First-principles data

MgZnCd2Te4 (Cm, No. 8) | rSCAN (remark: doubtful: it includes the strain energy of another functional's geometry) | ΔEf: -0.67 eV per atom
GaAs0.8125Sb0.1875/Al0.125Ga0.875As heterostructure (substrate: Al0.125Ga0.875As(110)) | HSE06 with spin–orbit coupling | conduction band lineup (second layer measured from the first layer): 0.011 eV | valence band lineup (first layer measured from the second layer): 0.385 eV | calculated band gap Eg of the first layer: 1.040 eV | calculated band gap Eg of the second layer: 1.436 eV
Ti5Mn4Ru (P4/mmm, No. 123) | r²SCAN | interband contribution to ε2 at 0.5 eV: 53 | interband contribution to ε2 at 0.75 eV: 42 | interband contribution to ε2 at 1 eV: 32 | interband contribution to ε2 at 1.25 eV: 23 | interband contribution to ε2 at 1.5 eV: 20 | interband contribution to ε2 at 2 eV: 18
FeGe2 (I4/mcm), j: 0.41, double counting: fixed, bands: pbesol, kelvin: 600 | PBEsol+DMFT at 600 K with J = 0.41 eV and a fixed double counting, paramagnetic | charge gap of the paramagnetic DMFT solution: 0.0 eV | m*/m_DFT from DMFT: 1.76 | Sommerfeld coefficient γ per formula unit from DMFT: 21.9 mJ/(mol K²) | max. long-lived local moment mz (DMFT, PM phase): 0.56 μB | largest DMFT instantaneous on-site magnetic moment (z component): 1.65 μB [measured: FeGe2 (I4/mcm): band gap 0 eV (metallic, no gap)]
Cu3Ag (R-3m, No. 166) | r²SCAN | lightness (L*): 86 | colour parameter a*: 1 | CIE b*: 11 | C*ab: 11
Ag2GeS3(100) covered by TiSi(001) | r2SCAN+rVV10 | shortest distance across the interface: 2.19 Å | dipole potential step across the interface: -1.48 eV
Ge(IO3)4 (P-1) | r2SCAN+rVV10 | shortest I–O bond length: 1.77 Å | shortest Ge–O bond length: 1.88 Å
La21Mn8In7C12 (Fm-3m) | r²SCAN | maximum spin moment within an atomic sphere: 2.11 μB | altermagnetic stabilisation energy, min E_other − min EAM: -103 meV per magnetic atom
Sr5OSe4 (I4, No. 79) | r2SCAN+rVV10 | effective mass of conduction electrons within the a–b plane: 0.54 m_e | me*[001]: 0.49 m_e
Ba3Ge2B6O16 (P-1, No. 2) | r²SCAN | ΔEf: -2.69 eV per atom
CaY2ScBi4 (P2/m, No. 10) | r2SCAN+rVV10 | second-order elastic constant C44: 41.6 GPa | second-order elastic constant C55: 40.9 GPa | second-order elastic constant C66: 26.8 GPa | second-order elastic constant C15: -19.0 GPa | second-order elastic constant C25: 19.1 GPa | second-order elastic constant C35: -0.6 GPa
BiSb3Te6 (Pmc21, No. 26) | HSE | calculated minimum direct band gap: 0.99 eV | calculated Eg (with SOC): 0.40 eV [measured: BiSb3Te6 (alloy, R-3m): band gap 0.17 eV (FTIR absorption edge)]
La4Ni3Al16 (P4/mmm, No. 123) | r²SCAN | unscreened plasma energy of the conduction electrons: 2.89 eV | minimum Drude plasma frequency over polarization directions: 1.82 eV | energy of the lowest plasmon mode: 14.56 eV | solar absorptance at zero transmittance: 41 % | light transmittance τv of a 10 nm layer: 15 % | width of the hyperbolic region: 0.00 eV
Na2CaCoCl6 (R3, No. 146) | r2SCAN+U shifted to the HSE06 gap | absorption threshold for vertical transitions at α = 1 μm⁻¹: 4.69 eV | calculated onset–gap separation (E_onset − E_gap): 0.08 eV | absorption threshold for vertical transitions at α = 10 μm⁻¹: 5.66 eV | direct contribution to the absorption coefficient at 589 nm: 0.00 per μm | ideal solar conversion efficiency of a 0.5 micron thick PV cell without phonon-assisted absorption: 0.0 %
schafarzikite-type MgSb2O4, temperature: 900, bands: hse06, carriers: holes, doping: 19 | strained cells' levels (r2SCAN, without spin-orbit coupling) | hole deformation potential: 1.1 eV
Ca2Au2Sn (C2/c, No. 15) | r²SCAN | unscreened plasma energy of the conduction electrons: 2.89 eV | minimum Drude plasma frequency over polarization directions: 2.22 eV | energy of the lowest plasmon mode: 11.37 eV | localized surface plasmon resonance quality factor −ε1/ε2 at 633 nm: 0.44 | solar absorptance at zero transmittance: 37 % | light transmittance τv of a 10 nm layer: 31 %
Cs2K2Mg4SbP3 (I4mm, No. 107), at the lattice parameters of Cs2K2Mg4SbAs3 | HSE | calculated E_gap: 1.74 eV
MgPNS2 (P42/mcm, No. 132) | r2SCAN+rVV10 | magnetic moment per atom: 0.00 μB per atom
As(0001)/Cu3NbSe4(110) stack | r2SCAN+rVV10 with HSE06 band edges (remark: this method failed a lab check: a barrier's change between two metals on one substrate) | Ec − EF at the interface: 1.55 eV | EF − Ev at the interface: 0.60 eV
Zr3IrAu2Zn3 (P-62m, No. 189) | r²SCAN | worst-axis resistivity scaling figure of merit ρ0 × λ: 40.3 ×10⁻¹⁶ Ω m²
α-TiO (C2/m) | r²SCAN | average volume per atom: 10.7 Å³ per atom [measured: volume 10.80 Å³/atom (diffraction)]
cubic CsSrCl3 (Pm-3m) | r2SCAN+rVV10 | rate of change of the band gap with pressure: 126 meV/GPa | calculated band-gap deformation potential dE_g/d ln V: -3.13 eV | calculated V(∂Eg^dir/∂V): -2.76 eV | modulus of hydrostatic compression: 24.9 GPa
stannite copper zinc germanium sulfide (I-42m, No. 121), zinc vacancy, in the growth environment that most promotes this defect | r2SCAN with HSE06 band edges (remark: further charges may be stable) | E_form (EF at midgap): 0.82 eV
CoPaON (P4/mmm, No. 123) | r²SCAN | small-sphere absorption in water over the 400–700 nm range: 11 μm²/μm³ | small-sphere absorption in water over the 700–1350 nm range: 7.8 μm²/μm³